{"formula": "wurtzite ZnS", "case": "r2SCAN-optimized structure", "xc": "PBE0", "calculated bandgap energy [eV]": 4.11, "experimental value": "band gap 3.91 eV (2H, 2 K, gap at Gamma)"}
{"formula": "SrPbW2Se8", "sg": "I-4, No. 82", "xc": "evGW0@r2SCAN", "calculated bandgap energy [eV]": 1.44}
{"formula": "Pt2FeGe", "sg": "Fmmm", "xc": "DFT-r2SCAN", "calculated bandgap energy [eV]": 0.00}
{"formula": "Sr4As", "sg": "Pm-3m, No. 221", "xc": "r2SCAN+rVV10", "calculated bandgap energy [eV]": 0.00}
{"formula": "Na2O", "sg": "Fm-3m", "xc": "B3PW91", "calculated bandgap energy [eV]": 3.91}
{"formula": "Ta2Pt4Ni3", "case": "thin film exposing the (001) face, slab thickness of about 8 Å, indexed in the ordered cell, Ni atoms nearest the surface replaced with Pd", "xc": "DFT-r2SCAN", "calculated bandgap energy [eV]": 0.00}
{"formula": "HgCd2Se3", "sg": "Cc, No. 9", "xc": "r2SCAN+rVV10", "calculated bandgap energy [eV]": 0.43}
{"formula": "CuAu2Zn", "sg": "I4/mmm, No. 139", "xc": "DFT-r2SCAN", "calculated bandgap energy [eV]": 0.00}
{"formula": "Ba2AcPuO6", "sg": "P2_1/c, No. 14", "xc": "DFT-HSE06", "calculated bandgap energy [eV]": 3.27}
{"formula": "Pd2CuSn4", "sg": "R-3m, No. 166", "case": "+1.8% shear deformation between [0001] and [1-100]", "xc": "WC", "calculated bandgap energy [eV]": 0.00}
{"formula": "KRuO3", "sg": "R-3, No. 148", "case": "under biaxial strain of +4.5% in the (0001) plane", "xc": "OFR2", "calculated bandgap energy [eV]": 0.00}
{"formula": "Cu3(SeO3)2Cl2", "sg": "P-1", "xc": "DFT-r2SCAN", "calculated bandgap energy [eV]": 1.04}
{"formula": "VO(AsO4)", "sg": "P2_1/c, No. 14", "xc": "DFT-HSE06", "calculated bandgap energy [eV]": 3.99}
{"formula": "Sr5Ta4O15", "sg": "P-3m1", "xc": "DFT-HSE06", "calculated bandgap energy [eV]": 4.45, "experimental value": "band gap 4.75 eV (powder)"}
{"formula": "Sr2CuCrO3S", "sg": "P4/nmm, No. 129", "xc": "DFT-HSE06", "calculated bandgap energy [eV]": 2.91}
{"formula": "Ag2PO3F", "sg": "C2/c", "xc": "DFT-HSE06", "calculated bandgap energy [eV]": 2.67}
{"formula": "CTi2", "sg": "P-3m1", "xc": "r2SCAN+rVV10", "calculated bandgap energy [eV]": 0.00}
{"formula": "GaAl5N5Sb", "sg": "P3m1, No. 156", "xc": "r2SCAN+rVV10", "calculated bandgap energy [eV]": 0.00}
{"formula": "CsEuZnO3", "sg": "Cmcm, No. 63", "xc": "DFT-HSE06", "calculated bandgap energy [eV]": 3.24}
{"formula": "Nb4WMo2Bi", "sg": "Pmmm, No. 47", "xc": "DFT-r2SCAN", "calculated bandgap energy [eV]": 0.00}
{"formula": "Au2InAsSe4", "sg": "P1", "xc": "DFT-HSE06", "calculated bandgap energy [eV]": 1.34}
{"formula": "K2HF", "sg": "R-3m, No. 166", "xc": "DFT-r2SCAN", "calculated bandgap energy [eV]": 4.04}
{"formula": "CsRb2K(TeO3)2", "sg": "P321, No. 150", "xc": "DFT-HSE06", "calculated bandgap energy [eV]": 4.65}
{"formula": "Y2CO", "sg": "C2/c, No. 15", "xc": "DFT-HSE06", "calculated bandgap energy [eV]": 0.18}